formula  symmetry  theory  calculated direct gap Eg^dir [eV]  calculated E_gap with SO coupling [eV]  experimental value
BaCu2GeS4  I222  hybrid DFT (HSE06)  1.73  1.73  BaCu2GeS4 (P3121): band gap = 2.47 eV (powder), band gap = 2.49 eV (UV-vis diffuse reflectance)